Calculated properties

DFT (r2SCAN) gives Pb substituting for Ge (4-fold site) in Sr2Au4Ge3As (space group C222) (1 in 9) a cell length a of 6.407 Å, a b of 6.425 Å, a lattice parameter c of 10.78 Å, a doped-site bond distance d_avg, averaged over the 4 nearest neighbours of 2.910 Å and a change in average atomic volume of 2.215 %.
DFT (r2SCAN) predicts that Co4GaSe8 (space group F-43m) has a cell length a of 10.05 Å, a volumetric mass density of 6.129 g/cm^3, an average nearest-neighbor distance ⟨dNN⟩ of 2.369 Å and a separation of the closest pair of atoms of 2.340 Å.
hybrid DFT (HSE06) predicts that ZrCaSeO6 (space group #149) has a cell length a of 5.199 Å, a lattice parameter c of 4.959 Å, a volumetric mass density of 4.380 g/cm^3, an average nearest-neighbor distance ⟨dNN⟩ of 1.897 Å, a shortest O nearest-neighbour distance of 1.795 Å and a d_max from O to its first coordination shell of 1.795 Å.
HSE06+D3 gives tetradymite-type Sb2SeTe2 (space group R-3m) a cell length a of 4.175 Å, a lattice parameter c of 30.15 Å, a volumetric mass density of 6.322 g/cm^3, an average nearest-neighbor distance ⟨dNN⟩ of 2.967 Å, a shortest Se nearest-neighbour distance of 2.993 Å and a d_max from Se to its first coordination shell of 2.993 Å. As measured, it has a = 4.178, c = 29.896 Å (rhombohedral tetradymite, 300 K, hexagonal setting, powder XRD).
r2SCAN+rVV10 predicts that Pt3MoS8 (space group #12) has a cell length a of 21.84 Å, a b of 3.487 Å, a lattice parameter c of 6.172 Å, a volumetric mass density of 6.889 g/cm^3, an average nearest-neighbor distance ⟨dNN⟩ of 2.395 Å and a β angle of the conventional unit cell of 105.9 degrees.
DFT (PBEsol) gives Ga2CuBa (space group #63) a cell length a of 4.102 Å, a b of 12.12 Å, a lattice parameter c of 7.096 Å, a volumetric mass density of 6.408 g/cm^3, an average nearest-neighbor distance ⟨dNN⟩ of 2.683 Å and an average distance from Ba to its 19 nearest neighbors of 3.673 Å.
revPBE+D3 predicts that AgSbO3 (space group #227) has a cell length a of 10.358 Å. Experiment gives it a = 10.32 Å (pyrochlore type, X-ray powder diffraction).
DFT (r2SCAN) gives Ru4Cu (space group Immm) a cell length a of 2.692 Å, a b of 3.725 Å, a lattice parameter c of 13.24 Å, a volumetric mass density of 11.70 g/cm^3, an average nearest-neighbor distance ⟨dNN⟩ of 2.593 Å and a shortest Ru nearest-neighbour distance of 2.580 Å.
DFT (PBEsol) predicts that In2ZnCu2S5 (space group #8) has a cell length a of 20.13 Å, a b of 3.884 Å, a lattice parameter c of 5.442 Å, a volumetric mass density of 4.722 g/cm^3, an average nearest-neighbor distance ⟨dNN⟩ of 2.317 Å and a β angle of the conventional unit cell of 105.7 degrees.
DFT (r2SCAN) predicts that ordered Sc0.5Ga0.5N (space group #160) has a cell length a of 3.307 Å, a lattice parameter c of 32.67 Å, a volumetric mass density of 4.595 g/cm^3 and an average nearest-neighbor distance ⟨dNN⟩ of 1.996 Å.
DFT (PBEsol) predicts that Ag3MnSe4 (space group #121) (treated as non-magnetic) has a cell length a of 5.851 Å, a lattice parameter c of 10.96 Å, a volumetric mass density of 6.144 g/cm^3 and an average nearest-neighbor distance ⟨dNN⟩ of 2.355 Å.
rVV10 predicts that Nb substituting for Hf (site 1 of 2) in Hf2ZrVSe8 (space group P2/m) (1 in 4) has a cell length a of 6.451 Å, a b of 3.719 Å, a lattice parameter c of 12.29 Å, a doped-site bond distance d_avg, averaged over the 6 nearest neighbours of 2.667 Å and a change in average atomic volume of -0.227 %.